compound  space group  case  observed  theory  remark  result
Ti3MoCu3  #160  pressure: 3 GPa  -  r2SCAN  -  relative volume change -2.075 %
Ca12Zn6Al  #204  -  -  r2SCAN  -  Ca-3d N(E_F) per eV per Ca atom 0.41; Zn-3d N(E_F) per eV per Zn atom 0.004; Al-3p N(E_F) per eV per Al atom 0.69
Tl4CeTe4  #12  -  -  r2SCAN+rVV10  -  convex hull distance ΔE_hull 47 meV atom⁻¹; cohesive energy E_c 3.34 eV atom⁻¹; theoretical density 7.64 g/cm^3; DFT+SOC formation energy -0.651 eV atom⁻¹
Al2O3 with a crystalline Os3Nb overlayer, with 2 interfacial O atoms per nm²  -  -  -  r2SCAN  a learned potential made the glass  vacuum work function of the electrode cleaved from the insulator 4.813 eV; unrelaxed work of separation 2.234 J/m^2
Sr2CrReO6  Fm-3m  -  -  r2SCAN+U  -  enthalpy of formation -2.65 eV atom⁻¹
Rb4AmF10  #12  -  -  r2SCAN  -  modulus of the Am atomic spin moment with SO coupling 3.59 μB; total spin magnetic moment with spin-orbit coupling 4.83 μB per formula unit
covellite copper(II) sulfide  -  -  volume 17.04 Å³/atom (diffraction)  r2SCAN-L  -  V/N 17.0 Å3/atom
RbBaAg2Te4  #107  -  -  r2SCAN+rVV10  -  bulk modulus K 33 GPa